Computed values

formula  symmetry  case  measured  functional  remark  result
Li2HgSiO4  Pnma  temperature: 300, mass of: Hg, mass: 112.4  -  Boltzmann equation in r2SCAN, with Hg's mass set to 112.4  -  κl,avg (300 K, BTE, r2SCAN, mass of one element modified) 3.71 W m-1 K-1; phonon thermal conductivity κph in the highest-κ direction at 300 K, from the Boltzmann equation with r2SCAN and a modified mass for one element 4.87 W m-1 K-1; lattice thermal conductivity along the least conductive direction at 300 K (BTE, r2SCAN, one element's atomic mass modified) 3.02 W m-1 K-1; ratio of κph along the most conductive direction to that along the least conductive at 300 K with one element assigned a different mass (Boltzmann transport, r²SCAN meta-GGA) 1.62; isotopically pure average lattice thermal conductivity at 300 K (r2SCAN, BTE, one element's mass changed) 3.74 W m-1 K-1; average frequency-normalised phonon broadening at 300 K from Boltzmann transport in r2SCAN with a modified mass for one element 2.6 %
LaAlH6  R-3m  -  -  r2SCAN meta-GGA  -  volumetric mass density 3.69 g cm⁻³; energy above the lowest-energy combination of other phases -52 meV/atom; atomisation energy per atom 3.12 eV/atom
ZnGaBiTe  R3m  -  -  r2SCAN+rVV10  -  magnetic moment per atom 0.00 μB/atom
beryllium telluride  F-43m  +0.75% biaxial strain in the (001) plane  unstrained BeTe (zinc blende, F-43m): smallest direct gap = 4.1 eV (300 K, optical reflection)  DFT (PBEsol)  -  calculated Eg^dir 3.534 eV
LaRuBr  P-3m1  -  -  r2SCAN+rVV10  the magnetic order is undecided  maximum local magnetic moment 0.43 Bohr magnetons; saturation magnetization 0.06 T; absolute value of the spin polarization at EF 29 %; energy gain of the FM state over the most stable alternative spin configuration 0.0 meV per magnetic atom
NbMoSiC  P-6m2  -  -  r2SCAN meta-GGA  -  lowest optical phonon frequency at Γ (imaginary shown as negative) 113.4 cm-1
Ag  Im-3m  -  -  DFT (PBE)  doubtful  N(E) within ~0.2 eV of EF 0.284 states/eV per atom
CsIO2F2  Cmcm  -  -  r2SCAN+rVV10  -  E_form -1.55 eV/atom
thallium indium disulfide  I4/mcm  -  -  DFT (PBEsol)  -  lowest optical phonon frequency at Γ (imaginary shown as negative) 13.07 cm-1
InGaAlP3  Imm2  -1% biaxial strain in the (001) plane  -  PBE+D3(BJ)  -  calculated Eg^dir 1.518 eV
LuCo2B6  Immm  -  -  r2SCAN meta-GGA  -  volumetric mass density 7.69 g cm⁻³; energy above the lowest-energy combination of other phases 47 meV/atom; atomisation energy per atom 6.10 eV/atom; electronic DOS g(EF) 0.25 per eV per atom
thallium bismuth sulfide  R-3m  at 2 GPa  TlBiS2 (R-3m) at ambient pressure: band gap = 0.4 eV  DFT (PBEsol)  doubtful  calculated bandgap energy 0.00 eV
ZrZnInAl  P4/mmm  -  -  r2SCAN meta-GGA  -  average volume per atom 18.4 A^3/atom
La2NiSnO6  P4/mmm  -  -  DFT-LDA  doubtful  highest spin magnetic moment among all atomic sites 0.518 Bohr magnetons
hexagonal lanthanum oxysulfide  P-3m1  at 4 GPa  -  DFT (PBE)  -  calculated Eg^dir 3.382 eV
PaTc2Si  Fm-3m  -  -  PET-OMat, Reuss's bound at 300 K (on a structure that the potential relaxed and DFT didn't)  -  MLIP-predicted bulk modulus (Reuss average) at 300 K 180 GPa
BaPd3Zn2  P6/mmm  -  -  r2SCAN meta-GGA  -  phonon-limited resistivity at 300 K along the most conductive direction (r2SCAN) 4.99 μΩ cm; maximum-to-minimum directional resistivity ratio from the r²SCAN functional 3.92; phonon-limited resistivity at 77 K from the Ziman formula (r2SCAN) 1.93 μΩ cm; r2SCAN relative temperature coefficient of the electron-phonon resistivity, d(ln ρ)/dT, at 300 K 0.348 % per K; Drude transport lifetime τtr at T = 300 K 20.2 fs; ħω_p (r²SCAN) 4.94 eV
PdGa2  Fm-3m  -  -  r2SCAN meta-GGA  -  flat-surface absorptance averaged over the solar spectrum 22 %; Q_LSP (−ε′/ε″) at 633 nm 1.81; reflectivity at 633 nm 79 %; visible light transmittance of a film 10 nm thick 41 %; difference in reflectivity between polarization directions at a wavelength of 633 nm 0 points; intermediate principal plasma energy normalized to the largest 1
Ga8Te3SeS4  -  2D sheet  -  r2SCAN meta-GGA  -  electron effective mass m* 0.22 m_0
Ba2Ga2I  P6_3/mmc  -  -  r2SCAN+rVV10  -  volumetric mass density 5.30 g cm⁻³; energy above the lowest-energy combination of other phases -77 meV/atom; atomisation energy per atom 3.48 eV/atom; electronic DOS g(EF) 0.36 per eV per atom
RbPF6  R-3  -  -  r2SCAN meta-GGA  -  occupied Rb p-band center -6.15 eV; energy of the F p band bottom relative to the Rb p band top -0.18 eV
As2S3  Cm  -  As2S3 (α, orpiment, P21/c): formation enthalpy = -85.8 kJ/mol (298.15 K)  r2SCAN+rVV10  -  E_form -0.14 eV/atom
MgZnGa3AlO8  R3m  -  -  BLYP  doubtful: it includes the strain energy of another functional's geometry  E_form -2.29 eV/atom
LaMn2Ge2  I4/mmm  -  -  DFT (PBEsol)  -  average volume per atom 17.5 A^3/atom
U5SiSb3  P6_3/mcm  -  -  DFT (PBE)  -  volumetric mass density 11.97 g cm⁻³; energy above the lowest-energy combination of other phases 46 meV/atom; atomisation energy per atom 5.11 eV/atom; electronic DOS g(EF) 3.16 per eV per atom
(C4H8O2)(Br2)  C2/m  -  -  r2SCAN+D4  -  calculated bandgap energy 2.40 eV
Tl2YSbS4  P2/c  -  -  HSE06 hybrid DFT  -  calculated bandgap energy 1.42 eV
Mg2ZnWN4  Pmn2_1  -  -  DFT (PBEsol)  -  volumetric mass density 5.84 g cm⁻³
CuZnGa4S8  P1  -  -  r2SCAN meta-GGA  -  volumetric mass density 3.81 g cm⁻³; atomisation energy per atom 3.63 eV/atom
Bi2ScIn3N6  C2  -  -  rSCAN  -  electron effective mass m* 0.28 m_0
WMoAl10  P312  -  -  PET-OMat-S (machine-learned potential)  -  E_form -0.19 eV/atom
ferruccite (sodium tetrafluoroborate)  Cmcm  -  linear thermal expansion coefficient = 84.3 10⁻⁶/K (293 to 513 K, synchrotron powder XRD)  r2SCAN, fully quasi-harmonic  -  αV/3 at 300 K (r2SCAN, full QHA) 84.8 ppm/K